First-principles data

## Ga2Zn2Mg3 (Immm)
r2SCAN results
bandwidth of hyperbolic dispersion: 0.28 eV
mean imaginary part of the interband dielectric function from 800 to 2500 nm: 23

## BiZr2As (R-3m)
HSE06 results
near-Fermi-level density of states (DOS, window half-width ≈ 0.2 eV): 0.353 states/eV per atom
Fermi-surface average of vF: 4.630 10⁵ m/s
G_VRH: 52.48 GPa
isotropic Young's modulus in the Voigt–Reuss–Hill (VRH) scheme: 134.8 GPa
C11: 162.8 GPa
C12: 62.05 GPa

## C38H12F10N4 (P-1)
r²SCAN+SOC results
spin-orbit-induced spin splitting in the valence band: 0.00 meV
k-linear spin-splitting coefficient of the valence band: 0.00 eV Å
CB spin splitting: 0.00 meV
spin-splitting parameter α of the conduction band: 0.00 eV Å

## CrTi3B4 (Pmmm)
r2SCAN results
Fermi-level DOS projected onto Ti 3d orbitals (per eV per Ti atom): 0.48
Fermi-level DOS projected onto Cr 3d orbitals (per eV per Cr atom): 0.74
Fermi-level DOS projected onto B 2p orbitals (per eV per B atom): 0.055

## ScGe2TaO8 (I-4)
HSE06 results
theoretical min. direct gap: 5.310 eV

## Ir4CaB4 (P42/n)
r2SCAN results
remark: metallic, and in good metals electrons carry most of the heat
Pugh's ductility index (B/G): 3.24
speed of sound (longitudinal): 5.19 km s⁻¹
sound velocity vT (shear mode): 2.43 km s⁻¹
mean sound speed: 2.73 km s⁻¹
Debye temperature TD: 349 K
amorphous limit of the lattice thermal conductivity: 1.0 W/m·K

## BaSrPb4As4 (P2/m)
vdW-DF3-opt1 results
min. optical phonon freq. at Γ (imag. as negative): 44.09 cm^-1

## Ge2N2O (Cmc21), point defect Se_N, 1 in 16
vdW-DF3-opt1 results
remark: doubtful: it includes the strain energy of another functional's geometry
substitutional energy: 2.8 eV

## AgCaP (F-43m)
r²SCAN+SOC results
valence-band split-off energy: 0.060 eV
spin-orbit-induced spin splitting in the valence band: 0.00 meV
CB spin splitting: 0.00 meV

## Co3WZr2 (R-3m)
r2SCAN results
highest spin moment in any atom-centred sphere: 1.33 Bohr magnetons

## Ni2SrTl3F9 (P-3m1)
r²SCAN+U results
ΔHf: -2.5 eV per atom

## IrTeI (P3m1)
LDA results
electron effective mass: 0.48 m0

## antifluorite SnMg2 (Fm-3m), hole trapped by its own lattice distortion
r2SCAN results
remark: no self-trapped carrier was found
self-trapping energy: 0.00 eV

## PuCr2Na3S6 (C2/m)
r2SCAN results
electron occupation of the 3d subshell per chromium atom: 4.6
mean energy of the filled chromium 3d states measured from the valence band edge: -3.03 eV
electron occupation of the 6d subshell per plutonium atom: 2.2
electron occupation of the 5f subshell per plutonium atom: 5.3
mean energy of the filled plutonium 5f states measured from the valence band edge: -0.80 eV
electron occupation of the 3p subshell per sulfur atom: 4.8

## AgCuIn2Se4 (I-42m)
r²SCAN+SOC results
remark: The undoped crystal's own electrons and holes change the coefficient by 10 μV/K or more up to 10¹⁹ per cm³ at 300 K, up to 10²⁰ at 600 K and up to 10²⁰ at 900 K, and the second set's often at heavier doping and lower temperature too. Those values, of which some even have their sign reversed, hang on the gap, and on giving electrons and holes the same relaxation time. r2SCAN usually makes a gap too narrow. HSE06 gives these bands a gap of 0.59 eV
intrinsic a-axis conductivity per unit relaxation time (σa/τ) at T = 300 K: 0.51 ×10¹⁸ per Ω m s
intrinsic a-axis conductivity per unit relaxation time (σa/τ) at T = 600 K: 1.5 ×10¹⁸ per Ω m s
intrinsic a-axis conductivity per unit relaxation time (σa/τ) at T = 900 K: 2.9 ×10¹⁸ per Ω m s
undoped electrical conductivity over relaxation time along the c axis at 300 K: 0.38 ×10¹⁸ per Ω m s
undoped electrical conductivity over relaxation time along the c axis at 600 K: 1.3 ×10¹⁸ per Ω m s
undoped electrical conductivity over relaxation time along the c axis at 900 K: 2.7 ×10¹⁸ per Ω m s

## Al7P4As3 (R3m)
r2SCAN results
mh* (harmonic average over directions): 0.417 m0

## AuFe4Ta (F-43m)
r2SCAN results
near-Fermi-level density of states (DOS, window half-width ≈ 0.4 eV): 0.711 states/eV per atom
spin polarisation in the vicinity of the Fermi level: -37.04 %
largest single-site spin moment (m_max): 2.564 Bohr magnetons

## TiPbO3 (R3c)
PBEsol results
theoretical band gap: 2.1 eV

## RhBiSrO6 (P-31c)
r2SCAN results
mean Sr Bader volume: 17.9 Å3
mean Bi Bader volume: 13.5 Å3
mean Rh Bader volume: 10.1 Å3
mean O Bader volume: 15.5 Å3

## Rh2ScSi2 (I4/mmm)
r2SCAN results
modulus of rigidity: 88.4 GPa
elastic modulus (E): 227 GPa
Poisson ratio: 0.29
crystal density: 6.62 g/cm³
bulk modulus under hydrostatic loading: 177 GPa
elastic anisotropy index Aᵁ: 0.30

## MoTa4As4 (I4/m)
r2SCAN results
imaginary part of the dielectric constant due to interband transitions at 0.5 eV: 63
imaginary part of the dielectric constant due to interband transitions at 0.75 eV: 39
imaginary part of the dielectric constant due to interband transitions at 1 eV: 30
imaginary part of the dielectric constant due to interband transitions at 1.25 eV: 28
imaginary part of the dielectric constant due to interband transitions at 1.5 eV: 27
imaginary part of the dielectric constant due to interband transitions at 2 eV: 20

## Imma Zn2SnO4(001) [spinel (100)] on P42/mnm GeO2(110)
r²SCAN+rVV10 results
d_min (film–substrate): 1.81 angstrom

## ZnCaO2 (Pna21), point defect Li_Ca
r²SCAN with HSE06 band edges results
remark: further charges may be stable
unpaired electron number in the q = 0 state: 1
unpaired electron number in the q = -1 state: 0.00

## HfCr3Cu2Se8 (R-3m)
r2SCAN results
magnitude of the Cr spin magnetic moment with spin-orbit coupling: 2.91 Bohr magnetons
total spin magnetization with SOC: 8.54 μB per formula unit

## WFeTe2 (P3m1)
r²SCAN+rVV10 results
D(EF): 0.011 per eV per atom

## Rb3TaO8 (I-42m)
r2SCAN results
volume per atom: 17 Å³ per atom
experimental value: volume = 16.76 Å³/atom (diffraction)

## ZrScCSe (P63mc)
r2SCAN results
imaginary part of the dielectric constant due to interband transitions at 0.5 eV: 0.03
imaginary part of the dielectric constant due to interband transitions at 0.75 eV: 0.39
imaginary part of the dielectric constant due to interband transitions at 1 eV: 1.3
imaginary part of the dielectric constant due to interband transitions at 1.25 eV: 3.9
imaginary part of the dielectric constant due to interband transitions at 1.5 eV: 7.6
imaginary part of the dielectric constant due to interband transitions at 2 eV: 9.1

## TiIr2Au (P4/mmm)
SCAN+rVV10 results
theoretical band gap: 0.0 eV

## Nb4Ba5LiO15 (R-3m), neutral point defect V_Nb (6-fold site), 25-atom cell, from the pure elements
r2SCAN results
defect formation enthalpy ΔHf: 15.4 eV

## Mn2Ti3Hf (P4/mmm)
r2SCAN results
real part of the relative permittivity at 633 nm: -0.68
ε2 at 633 nm: 14

## Cr5B3(112) (I4/mcm) on BaMg2P2(0001) (P-3m1)
r²SCAN+rVV10 results
remark: this method failed a lab check: work of separation
work per unit area to separate the interface into two free surfaces: 2.40 J/m2

## BaMg2As2O8 (R-3), at 600 K
r2SCAN results
cubic anharmonic force as a percentage of the harmonic force at classical thermal displacements: 22
% of heat-carrying phonon scattering from 4ph processes: 17
percentage contribution of tunneling to thermal conductivity: 27